With r²SCAN, we obtain for Sc12In3Ga [P4/mmm] (remark: metallic, and in good metals electrons carry most of the heat) a Pugh ratio (K/G) of 1.51, a v_l of 5.34 km/s, a shear sound velocity of 3.16 km/s, a mean sound velocity v_m of 3.50 km/s, a T_Debye of 369 K and a minimum lattice contribution to the thermal conductivity of 0.81 W/mK. Calculations on La2Pt3ZnP4 [P-4m2] with r²SCAN yield an interband imaginary permittivity ε″ at 3 eV of 15 and an interband imaginary permittivity ε″ at 5 eV of 8.9. Calculations on Ca2TaMoO6 [P21/c] with r2SCAN+U yield an electron effective mass along b of 0.54 m_0, a m_e*[100] of 0.86 m_0 and a m_e* (⊥ ab) of 10 m_0. With r²SCAN, we obtain for SrCo2O4 [Pmmn] an electronic band gap at the r2SCAN level without SOC of 1.74 eV. With r2SCAN+rVV10 with HSE06 band edges, we obtain for H in an interstitial position in Al2SbAs [I-42d] (at the allowed chemical potentials that minimize its formation energy) a formation energy with the Fermi level at midgap of 1.58 eV. Calculations on IrCu2Ni [I4/mmm] ((100) in-plane biaxial strain of -2.4%) with PBEsol+DMFT yield a maximum dynamically screened moment of a d shell in the paramagnetic state of 0.264 Bohr magnetons, a largest instantaneous d-shell magnetic moment of 1.023 Bohr magnetons and a m*/m_band of 1.317. With HSE, we obtain for Ge substituting for Te in HgTe [P3221] (8.33% Ge) a calculated HOMO-LUMO gap of 0.884 eV. Calculations on In2HfBr2I4 [C2/m] ((100) in-plane biaxial strain of +1.5%) with HSE12s yield a calculated energy gap of 2.8 eV. Calculations on Rb3TbHo2O6 [C2/m] with r²SCAN yield a m*_h,a of 1.9 m_0, a b-axis hole effective mass of 2.0 m_0 and an effective mass of holes along c* of 3.6 m_0. With r2SCAN+U, we obtain for V5W3O20 [P-1] a single-crystal elastic constant C44 of 58.2 GPa, a single-crystal elastic constant C55 of 36.8 GPa, a single-crystal elastic constant C66 of 57.0 GPa, a single-crystal elastic constant C14 of -9.5 GPa, a single-crystal elastic constant C15 of 0.6 GPa and a single-crystal elastic constant C16 of 0.8 GPa. With r²SCAN, we obtain for BaCaAuZn [Amm2] a PDOS(E_F) of barium 5d orbitals per eV per atom of Ba of 1.09, a PDOS(E_F) of calcium 3d orbitals per eV per atom of Ca of 0.45, a PDOS(E_F) of gold 5d orbitals per eV per atom of Au of 0.050 and a PDOS(E_F) of zinc 3d orbitals per eV per atom of Zn of 0.006. Calculations on Ga4SnS7 [Pc] with vdW-DF3-opt2 yield a lattice parameter along the a axis of 7.283 Å, a b lattice parameter of 6.369 Å, a length of lattice vector c of 12.452 Å and a unit-cell angle β of 106.81 deg. Experimentally, Ga4SnS7 (Pc) has a = 7.269, b = 6.361, c = 12.408 Å (293 K, X-ray diffraction, on the paper's own axes).